At the optB86b-vdW level, Rb₆Te₂SeS (space group No. 143) (remark: doubtful) shows a harmonic average of the effective mass of holes over crystal directions of 1.755 m0.
At the BEEF-vdW level, P₂Te₂O₇ (space group No. 12) shows a harmonic average of the effective mass of holes over crystal directions of 1.276 m0.
According to vdW-DF-cx, manganese orthovanadate (space group No. 2) has a harmonic average of the effective mass of holes over crystal directions of 1.562 m0 and a largest local magnetic moment (spin contribution) of 4.448 μB. As measured, Mn3V2O8 (Cmce) has an ordered moment of 4 μB (for Mn, 3.04 K, neutron powder diffraction).
At the r²SCAN+D3(BJ) level, a nanosheet of In₂Ga₄Te₃Se₃ (space group No. 8) (1-layer-thick film) shows a harmonic average of the effective mass of holes over crystal directions of 0.536 m0.
At the HLE17 level, Cu₂CdSiS₂Se₂ (space group No. 5) shows a harmonic average of the effective mass of holes over crystal directions of 0.603 m0.
At the DFT-PBEsol level, SrMoTeO₆ (space group No. 149) shows a harmonic average of the effective mass of holes over crystal directions of 1.467 m0.
According to r²SCAN+D3(BJ), a nanosheet of La₂GeI₂ (space group No. 166) (N = 3 layers) (remark: doubtful) has a harmonic average of the effective mass of holes over crystal directions of 0.433 m0.
At the DFT-r2SCAN level, KNaCdTe2 (space group I-4m2) shows a harmonic average of the effective mass of holes over crystal directions of 0.584 m0.
According to DFT (LDA), Cs2H2Te (space group C2/c) (+1% biaxial strain in the (010) plane) (remark: doubtful) has a harmonic average of the effective mass of holes over crystal directions of 1.900 m0.
At the r²SCAN+D3(BJ) level, CO2 (space group Pbcn) (remark: doubtful) shows a harmonic average of the effective mass of holes over crystal directions of 3.280 m0.
At the OFR2 level, Ag2Ga2S3Te (space group C2) shows a harmonic average of the effective mass of holes over crystal directions of 0.312 m0.
According to DFT-r2SCAN, Sn₃SbO₄F₃ (space group No. 146) has a harmonic average of the effective mass of holes over crystal directions of 2.267 m0.